First-principles data

## SnIn$_{2}$Au (P-6m2)
MACE-MPA-0 (machine-learned potential) results
lowest zone-centre optic mode frequency (negative when imaginary): 10.81 cm-1

## InZnAu (F-43m)
r²SCAN results
hyperbolic window width ΔE: 0.00 eV
C*: 11
lightness in CIE L*a*b* colour space: 87
a* (redness/greenness): 8
colour coordinate b*: 7
lowest principal plasma energy: 8.58 eV

## SrHfSiO5 (C2/c)
r²SCAN results
density: 5.81 g/cm3
E$_{hull}$ (compound itself excluded from the hull): 8 meV/atom
cohesive energy of the solid: 6.84 eV atom⁻¹

## CrFeNi2 (I4/mmm), j: 0.7, double counting: fixed, kelvin: 600
PBEsol+DMFT at 600 K with J = 0.7 eV and a fixed double counting results
share of the density of states projected onto magnetic ions at the poorer gap edge in dynamical mean-field theory (0 if there is no gap or a wide band sets it): 0.0 %

## Sc$_{3}$Cs$_{2}$F$_{11}$ (Pmmm)
r²SCAN results
formation enthalpy: -3.96 eV atom⁻¹

## AuK$_{3}$Po$_{2}$ (R-3c), gap: own, wavelength: 589, thickness: 500
r2SCAN+rVV10 with independent particles and r2SCAN+rVV10's gap, at long wavelengths results
zero-frequency IPA refractive index n(0): 2.32
long-wavelength birefringence in the independent-particle approximation: 0.739

## SnLiP (R-3m)
r²SCAN results
formation enthalpy: -0.34 eV atom⁻¹

## Al$_{2}$SbP (R-3m)
r²SCAN results
formation enthalpy: -0.15 eV atom⁻¹

## MnCa$_{4}$O$_{5}$ (I4/mmm)
r2SCAN+U results
max. atomic moment: 4.28 μB
μ$_{0M}$: 0.00 T
energy advantage of parallel spin alignment over the best alternative arrangement: -22 meV per magnetic atom

## TiMgS$_{2}$Cl$_{2}$ (P-3m1)
r2SCAN+rVV10 results
magnetic moment per atom: 0.00 Bohr magnetons per atom

## Li2SiTeO6 (Pnn2)
r²SCAN results
density: 4.74 g/cm3
E$_{hull}$ (compound itself excluded from the hull): 48 meV/atom
cohesive energy of the solid: 4.75 eV atom⁻¹

## LiKTe (P4/nmm)
PET-OMat-S (machine-learned potential) results
cell volume per atom: 30.4 Å3/atom
experiment: volume = 30.12 Å³/atom (diffraction)

## α-titanium
GGA-PBEsol results
remark: without LO-TO splitting
ω$_{max}$(Γ): 192 cm-1

## Ni2FeSbO6 (R3)
HSE results
magnetic moment per atom: 0.50 Bohr magnetons per atom

## Cr$_{2}$Li$_{9}$N$_{7}$ (C2)
r²SCAN results
density: 2.55 g/cm3
cohesive energy of the solid: 3.70 eV atom⁻¹

## CoRh3 (Pm-3m)
r²SCAN results
cell volume per atom: 13.3 Å3/atom

## CsLuCd3S5 (R3m)
r²SCAN results
formation enthalpy: -1.31 eV atom⁻¹

## VLiOF$_{3}$ (P2$_{1}$)
r2SCAN+U results
cell volume per atom: 11.6 Å3/atom

## Ta$_{4}$TiC$_{5}$ (I4/mmm)
r²SCAN results
density: 12.62 g/cm3
E$_{hull}$ (compound itself excluded from the hull): 13 meV/atom
cohesive energy of the solid: 8.24 eV atom⁻¹
density of states at the Fermi level: 0.30 per eV per atom

## HfCsIO$_{6}$ (P312)
r2SCAN+rVV10 results
formation enthalpy: -1.81 eV atom⁻¹

## GaHgCl$_{4}$ (P-1)
PBE+D3 results
formation enthalpy: -1.04 eV atom⁻¹

## cesium hexafluorohafnate (Fm-3m)
r²SCAN results
remark: without LO-TO splitting
ω$_{max}$(Γ): 586 cm-1

## InScN$_{2}$ (R-3m), +2.4% isotropic strain within the (10-10) plane
MACE-MPA-0 (machine-learned potential) results
E$_{strain}$: 12.26 meV/atom
mean in-plane stress σ$_{∥}$ (positive = tensile): 6.388 GPa

## chromium vanadium molybdenum oxide Cr₂VMoO₈ (Cm, No. 8)
r2SCANh results
magnetic moment per atom: 0.58 Bohr magnetons per atom